MnTe [P21/m] was studied in r2SCAN+rVV10, where its energy above hull equals 62 meV/atom, its cohesive energy equals 3.49 eV/atom, its density equals 5.48 g/cm³ and its formation energy with spin-orbit coupling equals -0.497 eV/atom. Measurements on MnTe (P63/mmc) find a cohesive energy of 585 kJ/mol (heats of formation) and a formation enthalpy of -26.2 kcal/mol (298 K, vaporisation measurements). Measurements on MnTe (α, NiAs type, P63/mmc) find a density of 6.062 g/cm³ (298 K, X-ray unit cell volume).

AgMnIn₄S₈ [R3m] (at 600 K) was studied in DFT (r2SCAN), where its frequency below which heat is carried (50%) equals 28 cm-1 and its frequency below which heat is carried (90%) equals 102 cm-1.

Within hybrid DFT (HSE06), a strontium-on-silver substitution in AgZn₂AlSe₄ [I4̄2m] is found to have a transition level above valence band (+1/0) of 2.19 eV and a transition level below conduction band (+1/0) of 0.03 eV.

barium zinc fluoride [Cmc2₁] was studied in revPBE+D3, where its isotropic shear modulus equals 22.4 GPa, its isotropic Young's modulus equals 58.9 GPa, its isotropic Poisson's ratio equals 0.318, its elastic constant C11 equals 116 GPa, its elastic constant C12 equals 39.1 GPa and its elastic constant C13 equals 57.5 GPa.

O3-sodium chromite was studied in r2SCAN+U, where its formation energy equals -2.27 eV per atom. Measurements on it find a formation enthalpy of -876.5 kJ/mol (hexagonal, 298 K).

V₃Re₅ [P4/mmm] was studied in DFT-PBEsol, where its formation energy equals -0.19 eV per atom.

TiFeCoSi [F-43m] (+0.75% biaxial strain in the (001) plane) was studied in vdW-DF, where its net magnetic moment equals 0.25 μB per atom. When unstrained TiFeCoSi (F-43m) is measured, the saturation moment per atom is 0.3108 μB (magnetometry).

Within r2SCAN+rVV10, a neutral hafnium vacancy (site 2 of 2) in Hf₃TaSe₈ [P3̄m1] (36-atom cell) is found to have a density of states within about 0.4 eV of the Fermi level of 0.422 states/eV per atom.

Within DFT-PBEsol, HgSnZn₂Te₄ [C2/m] is found to have a density of states within about 0.2 eV of the Fermi level of 0.251 states/eV per atom, a shear modulus (Hill average) of 26.22 GPa, a Young's modulus (Hill average) of 68.21 GPa, a Poisson's ratio (Hill average) of 0.301, a longitudinal speed of sound in a polycrystal of 3.437 km/s and a transverse speed of sound in a polycrystal of 1.835 km/s.

Within HISS+SOC, antimony sulfide [P2₁/c] (+1.6% biaxial strain in the (010) plane) is found to have a computed smallest direct gap of 2.655 eV. In experiments on unstrained Sb2S3 (Pnma), the smallest direct gap is 1.72 eV (single crystal, optical absorption).

A nitrogen-on-oxygen substitution in brannerite-type magnesium metavanadate [C2/m] (site 4i at 0.31 0 0.44) was studied in hybrid DFT (HSE06), where its transition level above valence band (+3/+2) equals 1.89 eV and its transition level below conduction band (+3/+2) equals 2.26 eV.

Within DFT (r2SCAN), YGa₂Al₂ [I4/mmm] is found to have a wavelength (dip in reflectance) of 410 nm and a reflectance (dip in reflectance) of 54 %.

KNbSe₂ [P6₃/mmc] was studied in DFT (r2SCAN), where its energy above hull equals 28 meV/atom, its cohesive energy equals 4.27 eV/atom and its density equals 5.25 g/cm³.

NdCoGa [Pnma] was studied in DFT (r2SCAN), where its mean Bader charge (Nd) equals 1.26 e, its mean Bader charge (Co) equals -0.62 e and its mean Bader charge (Ga) equals -0.64 e.

Within hybrid DFT (HSE06), Y₂GeS₅ [P2₁/c] is found to have a computed band gap of 2.87 eV.

Within DFT (r2SCAN), rubidium hexaboride [Pm3̄m] is found to have a bulk modulus of 138 GPa.

Within DFT (r2SCAN), Y₂Fe₁₂P₇ [P6̄] is found to have a nearest neighbours (Fe–P) of 2.19 Å and a nearest neighbours (Y–P) of 2.84 Å.

Within DFT (r2SCAN), PdPtAl [Pnma] is found to have a reflectance (450 nm) of 52 %, a reflectance (550 nm) of 59 %, a reflectance (633 nm) of 59 % and a reflectance (650 nm) of 59 %.

Within r2SCAN+U, Nb₂MoO₆ [P2/c] is found to have a rms displacement at 298 K (Nb, a) of 0.079 Å, a rms displacement at 298 K (Nb, b) of 0.059 Å, a rms displacement at 298 K (Nb, c) of 0.062 Å, a rms displacement at 298 K (Mo, a) of 0.056 Å, a rms displacement at 298 K (Mo, b) of 0.056 Å and a rms displacement at 298 K (Mo, c) of 0.058 Å.

Within DFT (r2SCAN), Na₄NpO₄(OH)₃·2H₂O [P1̄] is found to have an elastic constant (C45) of 0.4 GPa, an elastic constant (C46) of 0.2 GPa and an elastic constant (C56) of -3.2 GPa.

Ir₂CuZn [P4mm] (+1.5% uniaxial strain along [100]) was studied in DFT (r2SCAN), where its density of states within about 0.2 eV of the Fermi level equals 0.743 states/eV per atom, its mean Fermi velocity equals 3.594 10⁵ m/s, its energy relative to the unstrained cell equals 2.543 meV/atom and its uniaxial stress, positive in tension equals 3.464 GPa.

53.3ZnO·21.2In₂O₃·25.5SiO₂ glass was studied in r2SCAN with HSE06's shift (remark: a learned potential made the glass), where its refractive index at 633 nm equals 1.927.

Co₄Cu [I4/m] was studied in DFT (r2SCAN), where its states at the Fermi level per eV per atom of its element (Co 3d) equals 0.82 and its states at the Fermi level per eV per atom of its element (Cu 3d) equals 0.17.

Within DFT (r2SCAN), Co₅NiPt₄ [Pmmm] is found to have a plasma frequency of 5.63 eV, a rms Fermi velocity of 4.98 ×10⁵ m/s, a resistivity times mean free path of 9.90 ×10⁻¹⁶ Ω m², a lowest plasma frequency of 5.06 eV, a highest plasma frequency of 6.50 eV and a resistivity times mean free path along best axis of 6.61 ×10⁻¹⁶ Ω m².